DFT results

With rMS-RPBEl, we obtain for the (11-20) surface of Sn2Ge3Se2Te3 in R3m (8.3 Å film) an E_vac − E_CBM of 3.91 eV.
Calculations on the 121Sb Mössbauer spectrum of Ba5Sb2 in C2/c with r2SCAN+rVV10 yield an isomer shift at Sb nuclei (InSb standard) of 1.04 mm/s.
With DFT-r2SCAN, we obtain for LaPd6B in R-3m an ε2 at 3 eV excluding the intraband (Drude) term of 15 and an ε2 at 5 eV excluding the intraband (Drude) term of 8.1.
With DFT-PBEsol, we obtain for PtAgO2 in P2/m, no. 10 a volume of 13.4 Å³/atom.
With DFT-r2SCAN, we obtain for Hf2NiC in Cmcm an ε2 at 0.5 eV excluding the intraband (Drude) term of 35, an ε2 at 0.75 eV excluding the intraband (Drude) term of 22, an ε2 at 1 eV excluding the intraband (Drude) term of 18, an ε2 at 1.25 eV excluding the intraband (Drude) term of 13, an ε2 at 1.5 eV excluding the intraband (Drude) term of 13 and an ε2 at 2 eV excluding the intraband (Drude) term of 18.
Calculations on BaAuZn2 in R-3m, no. 166 with MACE-MPA-0 (machine-learned potential) yield a softest optical mode frequency at q = 0 (negative if unstable) of 10.04 cm⁻¹.
Calculations on RbSO2Br in Pmmn, no. 59 with r2SCAN+rVV10 yield a mean Bader basin volume V_Bader of Rb of 27.1 Å^3, a mean Bader basin volume V_Bader of S of 12.8 Å^3, a mean Bader basin volume V_Bader of Br of 36.2 Å^3 and a mean Bader basin volume V_Bader of O of 19.3 Å^3.
Calculations on C2H3AgN3O4Re in P-1, no. 2 with r2SCAN+rVV10 yield a calculated SOC-corrected minimum direct gap of 2.94 eV.
Calculations on a neutral Zr vacancy in reidite (ZrSiO4) in I41/a, no. 88 (under zirconium-rich conditions) with DFT-r2SCAN yield an E_f of 17.34 eV.
With DFT-r2SCAN, we obtain for Y3Pd in Cmcm, no. 63 a Bader partial charge averaged over Y sites of 0.87 e and a Bader partial charge averaged over Pd sites of -2.61 e.
With DFT (LDA), we obtain for ordered Hf0.25Zr0.75TaN in I4mm, no. 107 a density of electronic states g(E) within roughly 0.4 eV on either side of the Fermi level of 0.451 states/eV per atom.
Calculations on Ca(PF6)2 in P-4m2, no. 115 with DFT-r2SCAN (remark: signs depend on the cell's orientation) yield a second-order NLO tensor element d31 of -0.32 pm/V.
With HSE06+SOC, we obtain for hole carriers in wurtzite-derived Zn2PN3 a Seebeck coefficient (1e+18 cm⁻³ doping, 300 K) of 563 μV K⁻¹, a Seebeck coefficient (1e+19 cm⁻³ doping, 300 K) of 367 μV K⁻¹, a Seebeck coefficient (1e+20 cm⁻³ doping, 300 K) of 189 μV K⁻¹ and a Seebeck coefficient (1e+21 cm⁻³ doping, 300 K) of 92 μV K⁻¹.
Calculations on Cs2PdAs2 in Cmcm, no. 63 (at T = 300 K) with r2SCAN+rVV10 yield a median vg of heat-carrying phonons along the κ_max direction of 0.99 km s⁻¹ and a median lifetime of heat-carrying phonons along the direction of highest thermal conductivity of 5.9 ps.
Calculations on C8H14N2O9Sr in C2/c, no. 15 with DFT-HSE06 yield a calculated minimum direct band gap of 6.06 eV and a calculated band gap with SOC of 6.04 eV.
With DFT-r2SCAN, we obtain for MgZr2Cu2 in P42/mnm, no. 136 a bulk modulus K of 106 GPa.
Calculations on ordered In0.6Al0.4P0.4As0.6 in R3m, no. 160 ((0001) in-plane biaxial strain of +1%) with GFN1-xTB (tight binding) yield a strain energy per atom of 1.484 meV per atom and a half-trace of the in-plane stress tensor (compression negative) of 0.967 GPa.
With DFT-r2SCAN, we obtain for TiFe6Sn6 in P6/mmm a D(EF) with spin-orbit interaction of 0.20 per eV per atom.
Calculations on Rb3SnBr6 in R-3, no. 148 with r2SCAN+rVV10 yield a calculated minimum direct band gap of 0.72 eV and a calculated band gap with SOC of 0.52 eV.
With DFT-r2SCAN, we obtain for Cu2Sc2O5 in Pna21, no. 33 a bandgap pressure coefficient αP of 3.4 meV/GPa, a calculated band gap volume deformation potential of -0.53 eV, a calculated volume deformation potential of the minimum direct band gap of -0.50 eV, a normalized volume derivative of the magnetic moment, (V/M)(dM/dV) of 0.10 and an incompressibility K of 155 GPa.
Calculations on TaPdPt2 in I4/mmm, no. 139 with r2SCAN with the coupling to phonons yield an electronic specific heat coefficient γ calculated with r2SCAN of 3.81 mJ/(mol K²).
With DFT-r2SCAN, we obtain for the (01-18) surface of Zr5In2C3 in R-3m a surface energy of 1.94 J m-2.
Calculations on S on Zn's site in HgZn2S3 in Fdd2 (site 8a at 0 0 1.0) with r2SCAN with HSE06 band edges yield a (-/2-) level relative to the valence band maximum of 1.63 eV and a (-/2-) level's depth below the conduction band minimum of 0.48 eV.
Calculations on MgTi2O5 in P21, no. 4 with DFT-r2SCAN yield a bandgap pressure coefficient αP of 9.8 meV/GPa, a calculated band gap volume deformation potential of -1.68 eV, a calculated volume deformation potential of the minimum direct band gap of -1.94 eV and an incompressibility K of 172 GPa. As measured, MgTi2O5 (alloy, Cmcm) has a bulk modulus of 158 GPa (high-pressure single-crystal X-ray diffraction).
With r2SCAN+U, we obtain for AlVF6 in R-3, no. 148 a net spin moment of 0.25 μB per atom.
With DD-RSH-CAM, we obtain for an O vacancy in β-NbON (remark: further charges may be stable) a (2+/+) level relative to the valence band maximum of 2.16 eV, a (2+/+) level's depth below the conduction band minimum of 0.66 eV, a (+/0) level relative to the valence band maximum of 2.43 eV and a (+/0) level's depth below the conduction band minimum of 0.40 eV.
Calculations on CoPdGe in Cmcm with DFT-PBEsol yield a maximum local moment m_max of 1.05 μ_B, a Js of 0.00 T, an absolute spin polarisation at the Fermi level of 0.00 % and an energetic preference for ferromagnetism over the lowest-lying alternative ordering of -17 meV per magnetic atom.
With DFT-r2SCAN, we obtain for Ba2In2Sn2As in C2/m a C_abs/V of a small sphere in water (400–700 nm) of 16 μm²/μm³ and a C_abs/V of a small sphere in water (700–1350 nm) of 4.9 μm²/μm³.
With DFT-r2SCAN, we obtain for Ca2(BO3)Cl in P21/c, no. 14 (at T = 600 K) a κ_lat (a axis) of 2.1 W/m-K, a phonon thermal conductivity along b of 2.2 W/m-K and a κ_lat (c axis) of 1.8 W/m-K.
Calculations on EuGe2-type CaSi2 in P-3m1 with r2SCAN+SOC (remark: The undoped crystal's own electrons and holes change the coefficient by 10 μV/K or more up to 10²¹ per cm³ at 300 K, up to 10²¹ at 600 K and up to 10²¹ at 900 K, and the second set's often at heavier doping and lower temperature too. Those values, of which some even have their sign reversed, hang on the overlap, and on giving electrons and holes the same relaxation time. r2SCAN can close a real gap) yield a Seebeck coefficient S (undoped, DOS scattering, 300 K) of -5 μV K⁻¹, a Seebeck coefficient S (undoped, DOS scattering, 600 K) of -10 μV K⁻¹ and a Seebeck coefficient S (undoped, DOS scattering, 900 K) of -14 μV K⁻¹.
With r2SCAN with HSE06 band edges, we obtain for a Li substitutional on Mg in Mg2ZnO3 in Cmc21, no. 36 (in the growth regime where the defect forms most readily) (remark: further charges may be stable) a formation energy for EF in the middle of the band gap of 0.68 eV.
With r2SCAN+rVV10, we obtain for a film of B1 MgO(100) on TiO2(100) [P42/mnm] a work of separation per unit area of 0.927 J m-2, a closest atomic contact across the interface of 1.98 angstrom and a dipole potential step across the interface of -2.56 eV.